What is the first ionisation energy of americium? It is 576 kJ/mol.

Astatine has a first ionisation energy of 899 kJ/mol.